Task: estimate the PBEsol+DMFT at 600 K with a fixed double counting result for Nb1 Ni1 Si1 (space group Pnma).
Answer: magnetic-ion character at the poorer band edge in DMFT, set to 0 if gapless or if a wide band determines the gap 0.00 % and electronic heat capacity coefficient by DMFT 5.28 mJ/(mol K²)

Q: What does r2SCAN+DMFT at 600 K with a fixed double counting give for Fe5Al6Si2 (space group I-43m) (double counting: fixed, bands: r2scan, kelvin: 600)?
A: The magnetic-ion character at the poorer band edge in DMFT, set to 0 if gapless or if a wide band determines the gap is 0.00 % and the electronic heat capacity coefficient by DMFT is 101 mJ/(mol K²).

Q: What does PBEsol+DMFT at 600 K with a fixed double counting give for Ni5 V4 (space group I4/mmm)?
A: The magnetic-ion character at the poorer band edge in DMFT, set to 0 if gapless or if a wide band determines the gap is 0.00 % and the electronic heat capacity coefficient by DMFT is 32.4 mJ/(mol K²).

Task: estimate the PBEsol+DMFT at 600 K with a fixed double counting result for Ti3Mn4Al (space group Im-3m) (double counting: fixed, bands: pbesol, kelvin: 600).
Answer: magnetic-ion character at the poorer band edge in DMFT, set to 0 if gapless or if a wide band determines the gap 0.00 % and electronic heat capacity coefficient by DMFT 56.8 mJ/(mol K²)

Task: estimate the r2SCAN+DMFT at 600 K with a fixed double counting result for NiPt2 (space group Pnma).
Answer: magnetic-ion character at the poorer band edge in DMFT, set to 0 if gapless or if a wide band determines the gap 0.00 % and electronic heat capacity coefficient by DMFT 16.5 mJ/(mol K²)

Q: What does PBEsol+DMFT at 600 K give for rutile RuO2 (double counting: following, bands: pbesol, kelvin: 600)?
A: The magnetic-ion character at the poorer band edge in DMFT, set to 0 if gapless or if a wide band determines the gap is 0.00 % and the electronic heat capacity coefficient by DMFT is 14.7 mJ/(mol K²).
Experimentally, RuO2 (P42/mnm) has a Sommerfeld coefficient of 5.13 mJ/(mol K²) (from 1.1 to 10 K, from the heat capacity, on a single crystal).

Q: What does PBEsol+DMFT at 600 K with a fixed double counting give for Al1 Dy4 Ni1 (space group F-43m) (remark: 4f levels left out)?
A: The magnetic-ion character at the poorer band edge in DMFT, set to 0 if gapless or if a wide band determines the gap is 0.00 % and the electronic heat capacity coefficient by DMFT is 13.26 mJ/(mol K²).

Task: estimate the PBEsol+DMFT at 600 K with a fixed double counting result for N5 V2 Zn3 (space group Cmc21) (double counting: fixed, bands: pbesol, kelvin: 600).
Answer: magnetic-ion character at the poorer band edge in DMFT, set to 0 if gapless or if a wide band determines the gap 0.00 % and electronic heat capacity coefficient by DMFT 14 mJ/(mol K²)

Task: estimate the r2SCAN+DMFT at 600 K with a fixed double counting result for MnFeB2 (space group Amm2).
Answer: magnetic-ion character at the poorer band edge in DMFT, set to 0 if gapless or if a wide band determines the gap 0.00 % and electronic heat capacity coefficient by DMFT 50.36 mJ/(mol K²)

Task: estimate the PBEsol+DMFT at 600 K with a fixed double counting result for Ti2Co3RhSn2 (space group Pn-3m) (double counting: fixed, bands: pbesol, kelvin: 600).
Answer: magnetic-ion character at the poorer band edge in DMFT, set to 0 if gapless or if a wide band determines the gap 0.00 % and electronic heat capacity coefficient by DMFT 55.2 mJ/(mol K²)

Q: What does PBEsol+DMFT at 600 K with a fixed double counting give for Fe2 Mn1 N1 Ti3 (space group F-43m) (double counting: fixed, bands: pbesol, kelvin: 600)?
A: The magnetic-ion character at the poorer band edge in DMFT, set to 0 if gapless or if a wide band determines the gap is 0.00 % and the electronic heat capacity coefficient by DMFT is 66.5 mJ/(mol K²).

Task: estimate the r2SCAN+DMFT at 600 K with a fixed double counting result for C2 V5 (space group C2/c).
Answer: magnetic-ion character at the poorer band edge in DMFT, set to 0 if gapless or if a wide band determines the gap 0.00 % and electronic heat capacity coefficient by DMFT 7.42 mJ/(mol K²)

Q: What does r2SCAN+DMFT at 600 K with a fixed double counting give for Te3 Ti2 (space group R-3c) (double counting: fixed, bands: r2scan, kelvin: 600)?
A: The magnetic-ion character at the poorer band edge in DMFT, set to 0 if gapless or if a wide band determines the gap is 0.00 % and the electronic heat capacity coefficient by DMFT is 19.5 mJ/(mol K²).

Q: What does r2SCAN+DMFT at 600 K with a fixed double counting give for N3 Sc1 Ti2 (space group Immm)?
A: The magnetic-ion character at the poorer band edge in DMFT, set to 0 if gapless or if a wide band determines the gap is 0.00 % and the electronic heat capacity coefficient by DMFT is 5.70 mJ/(mol K²).

Q: What does r2SCAN+DMFT at 600 K with a fixed double counting give for hexagonal Co2Ge (space group P63/mmc) (double counting: fixed, bands: r2scan, kelvin: 600)?
A: The magnetic-ion character at the poorer band edge in DMFT, set to 0 if gapless or if a wide band determines the gap is 0.00 % and the electronic heat capacity coefficient by DMFT is 13.5 mJ/(mol K²).

Task: estimate the PBEsol+DMFT at 600 K with a fixed double counting result for Al1 Ti4 V7 (space group P-3m1) (double counting: fixed, bands: pbesol, kelvin: 600).
Answer: magnetic-ion character at the poorer band edge in DMFT, set to 0 if gapless or if a wide band determines the gap 0.00 % and electronic heat capacity coefficient by DMFT 106 mJ/(mol K²)